At
Ionization energy: 9.32 eV

Fe
Ionization energy: 7.90 eV